Computed values

Mo3B [Cmcm]
functional: r2SCAN+DMFT at 600 K with a fixed double counting, paramagnetic
calculated paramagnetic-phase band gap from dynamical mean-field theory: 0.0 eV
DFT+DMFT mass enhancement factor: 1.10
electronic specific heat coefficient γ per formula unit from dynamical mean-field theory: 6.5 mJ/(mol K²)
largest unscreened (instantaneous) local moment along one axis within DMFT: 1.74 μ_B
largest PM-state long-lived site magnetic moment along one axis calculated with DMFT: 0.04 μ_B

OsFeO4 [P21212, No. 18], double counting: following, kelvin: 600
functional: PBEsol+DMFT at 600 K, paramagnetic
calculated paramagnetic-phase band gap from dynamical mean-field theory: 0.0 eV
largest PM-state long-lived site magnetic moment along one axis calculated with DMFT: 4.57 μ_B
largest unscreened (instantaneous) local moment along one axis within DMFT: 4.62 μ_B

Heusler GaFeCo2, double counting: fixed, kelvin: 600
functional: r2SCAN+DMFT at 600 K with a fixed double counting, paramagnetic
calculated paramagnetic-phase band gap from dynamical mean-field theory: 0.0 eV
largest PM-state long-lived site magnetic moment along one axis calculated with DMFT: 2.61 μ_B
largest unscreened (instantaneous) local moment along one axis within DMFT: 2.82 μ_B
measured: GaFeCo2 (Fm-3m): band gap 0 eV (metallic, no gap)

Mn3TiHfSi [R3m, No. 160], double counting: fixed, bands: pbesol, kelvin: 600
functional: PBEsol+DMFT at 600 K with a fixed double counting, paramagnetic
calculated paramagnetic-phase band gap from dynamical mean-field theory: 0.0 eV
DFT+DMFT mass enhancement factor: 2.02
electronic specific heat coefficient γ per formula unit from dynamical mean-field theory: 32.2 mJ/(mol K²)
largest PM-state long-lived site magnetic moment along one axis calculated with DMFT: 0.96 μ_B
largest unscreened (instantaneous) local moment along one axis within DMFT: 2.25 μ_B

Ti4Mo2Fe7 [R-3m], double counting: fixed, bands: pbesol, kelvin: 600
functional: PBEsol+DMFT at 600 K with a fixed double counting, paramagnetic
calculated paramagnetic-phase band gap from dynamical mean-field theory: 0.0 eV
DFT+DMFT mass enhancement factor: 1.89
electronic specific heat coefficient γ per formula unit from dynamical mean-field theory: 115.6 mJ/(mol K²)
largest PM-state long-lived site magnetic moment along one axis calculated with DMFT: 0.81 μ_B
largest unscreened (instantaneous) local moment along one axis within DMFT: 1.97 μ_B

Sn4Pd4CoZr4 [P-43m, No. 215], double counting: fixed, bands: pbesol, kelvin: 600
functional: PBEsol+DMFT at 600 K with a fixed double counting, paramagnetic
calculated paramagnetic-phase band gap from dynamical mean-field theory: 0.0 eV
DFT+DMFT mass enhancement factor: 2.83
electronic specific heat coefficient γ per formula unit from dynamical mean-field theory: 65.5 mJ/(mol K²)
largest PM-state long-lived site magnetic moment along one axis calculated with DMFT: 1.50 μ_B
largest unscreened (instantaneous) local moment along one axis within DMFT: 1.77 μ_B

Fe3Al2Sn4 [Cmcm]
functional: PBEsol+DMFT at 600 K with a fixed double counting, paramagnetic
calculated paramagnetic-phase band gap from dynamical mean-field theory: 0.0 eV
DFT+DMFT mass enhancement factor: 2.19
electronic specific heat coefficient γ per formula unit from dynamical mean-field theory: 42.3 mJ/(mol K²)
instantaneous local moment from dynamical mean-field theory: 1.942 μ_B
DMFT local moment m_loc on long timescales: 0.96 μ_B